With HSE06, we obtain for Ni₂PtRu₃ (P3m1) (remark: doubtful: it includes the strain energy of another functional's geometry) a formation energy per atom of 0.0 eV per atom.
With r2SCAN+rVV10, we obtain for La₆Sb₃Se₂Te (C2/m) a DOS at the Fermi level (SOC included) of 0.42 per eV per atom.
With r²SCAN, we obtain for Cu2SnGaP4 (I-4) a ρ of 4.605 g cm⁻³, a mean nearest-neighbour (NN) spacing of 2.301 angstrom, an a of 5.432 angstrom, a c of 10.74 angstrom and an average distance from the Ga site to its 4 nearest neighbors of 2.358 angstrom.
With r²SCAN, we obtain for C₃Cr₂Ti₂ (C2/m) a modulus of rigidity (G) of 137 GPa, a Young modulus of 334 GPa, a Poisson's ratio σ of 0.22, a ρ of 5.32 g cm⁻³, a B of 197 GPa and an A^U of 0.63.
With r²SCAN, we obtain for BaMg2Ti2O7 (Imm2) a m_e*[100] of 0.92 mₑ, an electron effective mass along [001] of 11 mₑ and a b-axis electron effective mass of 19 mₑ.
Calculations on Rb (I4₁/amd) with PET-OMat-S (machine-learned potential) yield a volume per atom of 95 Å3/atom. Experimentally, Rb (Im-3m) has a volume of 88.56 Å³/atom (90 K, diffraction).
Calculations on Na4U3TiN8 (C2) with HSE06 yield a maximum magnitude of the atomic-sphere moment μ(U) of 0.90 Bohr magnetons.
Calculations on BTaW₂ (Cmcm) with r²SCAN yield a bulk modulus B of 313 GPa.
With B3LYP, we obtain for InLi (Fd3̄m) a Debye characteristic temperature of 174 K.
Calculations on Bi6AsO12 (R-3) with r²SCAN yield a worst-axis ρ_0λ of 41.2 ×10⁻¹⁶ Ω m².
Calculations on Ca₂Cl₅Cs (Immm) with HSE06 yield a calculated band gap of 6.1 eV.
With r2SCAN+U with the gap of G0W0 from r2SCAN, with independent particles, we obtain for CdV2O6 (Pbcn) (gap: G0W0, wavelength: 248, period: 100, width: 30, height: 150) a 248 nm refractive index (RI) of the film of 2.81 and an extinction coefficient k of the film at 248 nm of 1.76.